Calculated properties

At the PBEsol level, trigonal ZnMgPI (space group P3m1, trigonal) (at 4 GPa) (remark: doubtful) shows a total (electronic + ionic) dielectric constant of 12.3.
At the r2SCAN+rVV10 level, triclinic ScN3Cl2 (space group P-1, triclinic) shows a total (electronic + ionic) dielectric constant of 10.4.
According to r2SCAN+rVV10, orthorhombic K2TeS2 (space group Imm2, orthorhombic) has a total (electronic + ionic) dielectric constant of 12.2.
At the PBEsol level, trigonal Al2GaPAs2 (space group P3m1, trigonal) (+1% uniaxial strain along [0001], other dimensions held) (remark: doubtful) shows a total (electronic + ionic) dielectric constant of 12.5.
According to r2SCAN+rVV10, orthorhombic HfCs2P2 (space group Ibam, orthorhombic) has a total (electronic + ionic) dielectric constant of 10.9.
At the PBEsol level, polar orthorhombic ZrO2 shows a total (electronic + ionic) dielectric constant of 25.9. Experiment gives ZrO2 (phase not stated) a static permittivity of 25 (gate dielectric).
At the r2SCAN level, trigonal ZnBaO2 (space group P3121, trigonal) shows a total (electronic + ionic) dielectric constant of 13.6.
At the r2SCAN level, cubic Ti3Al3Na4O12Cl (space group P-43n, cubic) shows a total (electronic + ionic) dielectric constant of 5.4.
At the r2SCAN level, matlockite-type BaFI (space group P4/nmm) (-0.75% uniaxial strain along [110]) shows a total (electronic + ionic) dielectric constant of 9.1. Experimentally, unstrained BaFI (P4/nmm) has a static permittivity of 8.8.
At the r2SCAN level, rhombohedral Al2MgSe4 (space group R-3m, rhombohedral) shows a total (electronic + ionic) dielectric constant of 7.9.
According to r2SCAN+rVV10, tetragonal AgNa2KBr4 (space group I-4m2, tetragonal) has a total (electronic + ionic) dielectric constant of 12.0.
At the PBE level, GeSiO4 (space group P-421m) (on the lattice of SnSiO4) (remark: doubtful) shows a total (electronic + ionic) dielectric constant of 68.5.